Computed values

Formula  Symmetry  Case  Functional  Remark  Highest optical phonon frequency at Γ [cm⁻¹]  expt.
AuCuZn4  C2/m, monoclinic  -  PBEsol  without LO-TO splitting  198  -
Tl2SCl6  Immm, orthorhombic  cell parameters taken from K2SCl6  HISS  without LO-TO splitting  335  -
gamma′-trinickel aluminide  -  under biaxial strain of +0.8% in the (001) plane  PBEsol  without LO-TO splitting  342  -
2H-stannic sulfide  P-3m1, trigonal  +1.6% [11-20] uniaxial strain  r2SCAN+D3(BJ)  without LO-TO splitting  341  unstrained SnS2 (P-3m1): highest zone-centre phonon 339 cm⁻¹ (single crystal, room-temperature far-infrared reflectivity)
GaAl3N4  R-3m  +0.75% uniaxial strain along [1-100]  PBEsol  without LO-TO splitting  802  -
ScIrO4  P21/c  -  PBEsol+U  without LO-TO splitting  707  -
Ca3PbS4  P4/mmm, tetragonal  -  PET-OMat-S (machine-learned potential)  without LO-TO splitting  269  -
Zn2Y2Cu2As3P  Cm, monoclinic  -  GAM  without LO-TO splitting  258  -
GaSiF5  Immm  -  r²SCAN  has imaginary modes; without LO-TO splitting  806  -
Rb2InLuS4  P2/m, monoclinic  -  r²SCAN  without LO-TO splitting  290  -
MgLa2SnO6  R-3, rhombohedral  +2.4% axial strain along [0001] at fixed cross-section  r²SCAN  without LO-TO splitting  662  unstrained MgLa2SnO6 (P21/c): highest zone-centre phonon 668.6 cm⁻¹ (powder, Raman)
YPt2Ge2  P4/nmm, tetragonal  at 6 GPa  r²SCAN  doubtful: the cell's symmetry or starting geometry may have kept it from a lower structure; without LO-TO splitting  278  -